First-principles data

Formula & Space group & Case & experimental value & Method & Remark & Result \\
\hline
amorphous La0.71Hf0.2Al0.09Ox & - & - & - & DFT (r2SCAN) & a learned potential made the glass & static relative permittivity 22.404 \\
orthorhombic SmPtAl & Pnma, #62 & - & - & DFT (r2SCAN) & - & nearest-neighbour bond length d(Pt–Al) 2.59 Å; nearest-neighbour bond length d(Sm–Pt) 2.89 Å \\
hexagonal EuAg2Zn3 & P6/mmm, #191 & - & - & DFT (r2SCAN) & - & ρλ figure of merit along the worst transport axis 12.3 ×10⁻¹⁶ Ω m²; transport spin polarisation -21 % \\
Ti3NiIr2In2Ga & Amm2 & - & - & DFT (r2SCAN) & - & interband imaginary permittivity ε″ at 0.5 eV 6.8; interband imaginary permittivity ε″ at 0.75 eV 16; interband imaginary permittivity ε″ at 1 eV 38; interband imaginary permittivity ε″ at 1.25 eV 43; interband imaginary permittivity ε″ at 1.5 eV 40; interband imaginary permittivity ε″ at 2 eV 27 \\
rhombohedral LiTaMo2O6 & R3, #146 & - & - & hybrid DFT (HSE06) & - & computed smallest direct gap 2.77 eV \\
Co2Al3 & I4/mmm & - & - & DFT (PBEsol) & - & net spin moment 0.20 μB/atom \\
HgxZn1−xTe (x = 0.886) & F-43m, #216 & random solid solution & - & r2SCAN+rVV10 & - & alloy mixing energy E_mix 3.5 meV/atom; regular solution parameter Ω 0.069 eV per shared site; mass per unit volume 7.66 g/cm^3; volume expansion relative to Vegard's rule -0.2 % \\
monoclinic Ti2Se3 & P21/m, #11 & - & - & PET-OMat-S (machine-learned potential) & without LO-TO splitting & top zone-centre optical mode 311 1/cm \\
LaGeBO5 & P31 & - & - & DFT (r2SCAN) & - & max. EO coefficient rij 0.82 pm/V; maximum electro-optic figure of merit n³r 5.20 pm/V; maximum electro-optic figure of merit n³r/ε (ε along the field) 0.46 pm/V \\
rhombohedral Sn3SSe5 & R3, #146 & sheared by +3.6% between the [1-100] and [11-20] axes & - & MACE-MPA-0+D3(BJ) (machine-learned potential) & - & lowest ω_opt(Γ) (< 0 if imaginary) 59.50 1/cm \\
orthorhombic SrIr5Zn7 & Imm2, #44 & - & - & DFT (r2SCAN) & - & K0 147 GPa \\
tetragonal AgPbF4 & I4/mcm, #140 & - & - & DFT (r2SCAN) & - & mean atomic spin moment of silver including its induced spin density 1 μ_B \\
orthorhombic La3GeP & Pmmn, #59 & - & - & r2SCAN+rVV10 & - & principal EFG component Vzz at the Ge site -3.99 ×10²¹ V/m²; ηQ(Ge) 0.97; Ge quadrupolar coupling constant CQ (absolute value) 18.9 MHz; maximum germanium nuclear quadrupole resonance (NQR) frequency 2.90 MHz; principal EFG component Vzz at the P site 1.49 ×10²¹ V/m²; ηQ(P) 0.91 \\
orthorhombic Ti5Ta2Pd & Fmm2, #42 & - & - & DFT (r2SCAN) & - & ΔHf -0.07 eV per atom \\
UPtAl & P-62m & - & - & DFT (r2SCAN) & - & average atomic basin volume of uranium from Bader analysis 20.5 Å3; average atomic basin volume of platinum from Bader analysis 29.2 Å3; average atomic basin volume of aluminum from Bader analysis 10.0 Å3 \\
orthorhombic YB3O6 & Pca21, #29 & - & - & DFT (r2SCAN) & - & principal EFG component Vzz at the Y site -11.6 ×10²¹ V/m²; ηQ(Y) 0.28 \\
monoclinic La2Cu2Tc3O10 & P21/c, #14 & - & - & r2SCAN+U & - & K0 144 GPa \\
monoclinic LuRu3O9 & P21/m, #11 & - & - & DFT (r2SCAN) & has imaginary modes; without LO-TO splitting & top zone-centre optical mode 798 1/cm \\
monoclinic Y5Ir2 & C2/c, #15 & - & - & DFT (r2SCAN) & - & average atomic basin volume of yttrium from Bader analysis 20.5 Å3; average atomic basin volume of iridium from Bader analysis 41.1 Å3 \\
Ag2Te & Cmcm & - & Ag2Te (P21/c): volume 22.58 Å³/atom (295 K, diffraction) & DFT (r2SCAN) & - & atomic volume 26.7 Å^3/atom \\
Heusler Co2MnSb & Fm-3m & - & - & r2SCAN + SOC & - & spin magnetization μ₀M 1.31 T \\
tetragonal GaAl3Sb4 & I-42m, #121 & - & - & r2SCAN+rVV10 & - & elastic shear modulus 33 GPa; modulus of elasticity 83 GPa \\
triclinic MgMnB2O5 & P-1, #2 & at 300 kelvin & - & r2SCAN+U & - & lattice thermal conductivity along the a axis 6.2 W/(m·K); lattice thermal conductivity κl in the b direction 5.0 W/(m·K); phonon thermal conductivity parallel to c 4.5 W/(m·K) \\
SnGeSi4 & P3m1 & at 2 GPa & - & hybrid DFT (HSE06) & - & computed lowest direct band-gap energy E_dir 0.966 eV \\
triclinic MnGa3O6 & P-1, #2 & - & - & r2SCAN+U & - & signed distance to the hull of all other phases (positive above) 12 meV/atom \\
triclinic Hf3Se2S3Te & P1, #1 & - & - & PET-OMat-S+D3(BJ) (machine-learned potential) & - & atomic volume 24.0 Å^3/atom \\
orthorhombic Pb3ZrO5 & Pca21, #29 & - & - & r2SCAN+rVV10 & - & ΔHf -2.08 eV per atom \\
Rb2NaLiTe2 & P-4m2 & neutral Te vacancy, 24-atom cell, from the pure elements & - & DFT (PBEsol) & - & defect formation energy 3.58 eV \\
triclinic Ba3Al4O9 & P-1, #2 & - & - & DFT (r2SCAN) & - & effective electron mass at 13° to the b* axis 0.43 m_0; electron effective mass along a direction 24° from the reciprocal axis c* 0.46 m_0; effective mass mn* for electrons 27° away from the a axis 0.52 m_0 \\
BaAsF5 & Pbcm & - & - & DFT (r2SCAN) & - & me* 1.20 m_0 \\
monoclinic Na2YInO4 & P2/m, #10 & fixed Na2YBiO4 cell & - & r2SCAN+D3(BJ) & without LO-TO splitting & top zone-centre optical mode 487 1/cm \\
hexagonal NiS & P63/m, #176 & - & - & DFT (r2SCAN) & - & S quadrupolar coupling constant CQ (absolute value) 4.60 MHz; maximum sulfur nuclear quadrupole resonance (NQR) frequency 2.60 MHz \\